Simulation summary

Compound; Symmetry; Case; Theory; Result; experimental value
Cd5SSe4; I-4m2; -; HSE06; "lattice parameter a 4.310 Å; lattice constant c 30.43 Å; density 5.348 g/cm^3; mean nearest-neighbour (NN) spacing 2.630 Å; shortest interatomic distance 2.571 Å"; -
C15 CaAl2; Fd-3m; -; r²SCAN; "lattice parameter a 7.979 Å; density 2.459 g/cm^3; mean nearest-neighbour (NN) spacing 2.983 Å"; a = 8.038 Å (Cu2Mg type), density 2.405 g/cm³ (X-ray density)
3R-niobium disulfide; -; -0.5% biaxial strain in the (0001) plane; r²SCAN+D3(BJ); "lattice parameter a 3.315 Å; lattice constant c 18.21 Å; density 4.513 g/cm^3; mean nearest-neighbour (NN) spacing 2.467 Å; shortest Nb–X distance (X in the first shell) 2.466 Å; largest Nb–ligand distance in the first coordination shell 2.470 Å"; "unstrained NbS2 (3R, R3m): a = 3.33, c = 17.81 Å; unstrained NbS2 (rhombohedral, R3m): density 4.4 g/cm³ (298 K)"
Y3Sc2Al3O12; Ia-3d; -; r²SCAN+D3; lattice parameter a 12.297 Å; a = 12.271 Å (garnet)
CsK2ScP2O8; P-3m1; +2.4% uniaxial strain along [11-20]; r²SCAN; "lattice parameter a 5.523 Å; lattice constant c 7.775 Å; density 3.557 g/cm^3; mean nearest-neighbour (NN) spacing 1.861 Å; shortest Sc–X distance (X in the first shell) 2.085 Å; largest Sc–ligand distance in the first coordination shell 2.122 Å"; unstrained CsK2ScP2O8 (glaserite type, P-3m1): a = 5.484, c = 7.916 Å
Aurivillius-phase strontium bismuth niobate; Cmc21; -; PBE0; "lattice parameter a 25.065 Å; cell parameter along the b axis 5.564 Å; lattice constant c 5.603 Å"; a = 25, b = 5.506, c = 5.506 Å (diffraction, on the paper's own axes)
Li2SiO3; Cmc21; -; vdW-DF-cx; "lattice parameter a 9.439 Å; cell parameter along the b axis 5.412 Å; lattice constant c 4.681 Å"; a = 9.394, b = 5.404, c = 4.649 Å (298 K, diffraction, on the paper's own axes)
CdI2-type silicon disulfide; -; -; r²SCAN+rVV10; "lattice parameter a 3.280 Å; lattice constant c 5.876 Å; density 2.797 g/cm^3; mean nearest-neighbour (NN) spacing 2.304 Å; shortest S–X distance (X in the first shell) 2.304 Å; largest S–ligand distance in the first coordination shell 2.304 Å"; SiS2 (orthorhombic, Ibam): density 2.02 g/cm³
W2Co3Ag3; Amm2; at 5 GPa; r²SCAN; "lattice parameter a 4.312 Å; cell parameter along the b axis 5.322 Å; lattice constant c 9.774 Å; density 12.85 g/cm^3; mean nearest-neighbour (NN) spacing 2.464 Å; shortest Co–X distance (X in the first shell) 2.291 Å"; -
HfZrRh2Sb2; R3m; -; r²SCAN; "lattice parameter a 4.439 Å; lattice constant c 21.75 Å; density 9.650 g/cm^3; mean nearest-neighbour (NN) spacing 2.707 Å"; -
orthorhombic lanthanum tantalate; -; -3% biaxial strain in the (100) plane; HSE06; "lattice parameter a 4.000 Å; cell parameter along the b axis 14.35 Å; lattice constant c 5.467 Å; density 8.122 g/cm^3; mean nearest-neighbour (NN) spacing 2.001 Å; shortest La–X distance (X in the first shell) 2.341 Å"; LaTaO4 (Cmc21): a = 3.935, b = 14.757, c = 5.633 Å (diffraction, on the paper's own axes)
Y3NiIn2Ga3; P31m; Zn_Ga defect, 1 in 9; r²SCAN; "lattice parameter a 7.115 Å; lattice constant c 4.335 Å; mean dopant-site bond length (CN = 6) 2.753 Å; relative change in mean atomic volume -0.243 %"; -
Cs2K3NaH4F2; C2; +0.5% biaxial strain in the (001) plane; r²SCAN; "lattice parameter a 6.567 Å; cell parameter along the b axis 13.58 Å; lattice constant c 6.510 Å; density 2.638 g/cm^3; mean nearest-neighbour (NN) spacing 2.560 Å; shortest Na–X distance (X in the first shell) 2.288 Å"; -
rhombohedral bismuth; R-3m; -; vdW-DF-cx; "lattice parameter a 4.541 Å; lattice constant c 11.607 Å"; a = 4.537, c = 11.838 Å (As type, hexagonal axes, X-ray diffraction)
MgLaAgIn; F-43m; -; r²SCAN; "lattice parameter a 7.364 Å; density 6.420 g/cm^3; mean nearest-neighbour (NN) spacing 3.189 Å; shortest interatomic distance 3.189 Å"; -
terbium orthoferrite; Pnma; -; r²SCAN+D4; "lattice parameter a 5.599 Å; cell parameter along the b axis 7.592 Å; lattice constant c 5.270 Å"; a = 5.33, b = 5.6, c = 7.65 Å (orthorhombic perovskite, single crystal, 300 K, Pbnm setting, x-ray diffraction, on the paper's own axes)
perovskite YGaO3; Pnma; Zn substituting for Ga, 1 in 8; r²SCAN; "lattice parameter a 5.579 Å; cell parameter along the b axis 7.532 Å; lattice constant c 5.253 Å; mean dopant-site bond length (CN = 6) 2.037 Å; relative change in mean atomic volume 0.544 %"; -
KTaO3; Pm-3m; -; HSEsol; lattice parameter a 3.961 Å; a = 3.989 Å (single crystal)
Ga3AsSb2; P3m1; at 4 GPa; r²SCAN; "lattice parameter a 4.148 Å; lattice constant c 10.17 Å; density 5.784 g/cm^3; mean nearest-neighbour (NN) spacing 2.504 Å; shortest As–X distance (X in the first shell) 2.414 Å; largest As–ligand distance in the first coordination shell 2.500 Å"; -
CaGeN; P4/nmm; -; r²SCAN; "lattice parameter a 3.642 Å; lattice constant c 7.172 Å; density 4.423 g/cm^3; mean nearest-neighbour (NN) spacing 2.012 Å; average distance d_avg from Ca to the 5 nearest atoms 2.538 Å"; -
Y3Ni8Ag; Cm; -; r²SCAN; "lattice parameter a 8.592 Å; cell parameter along the b axis 4.961 Å; lattice constant c 8.634 Å"; -
Nb3TiC4; Cmmm; -; GGA-PBEsol; "lattice parameter a 6.244 Å; cell parameter along the b axis 8.828 Å; lattice constant c 3.121 Å; density 7.232 g/cm^3; mean nearest-neighbour (NN) spacing 2.196 Å"; -
Ca2PbBr6; C2/m; +2.4% biaxial strain in the (001) plane; r²SCAN+D3(BJ); "lattice parameter a 18.03 Å; cell parameter along the b axis 4.392 Å; lattice constant c 7.904 Å; density 4.101 g/cm^3; mean nearest-neighbour (NN) spacing 2.923 Å; shortest Br–X distance (X in the first shell) 2.903 Å"; -
SrCaCl4; Cmmm; -; r²SCAN; "lattice parameter a 9.274 Å; cell parameter along the b axis 9.300 Å; lattice constant c 4.312 Å; density 2.407 g/cm^3; mean nearest-neighbour (NN) spacing 2.771 Å"; -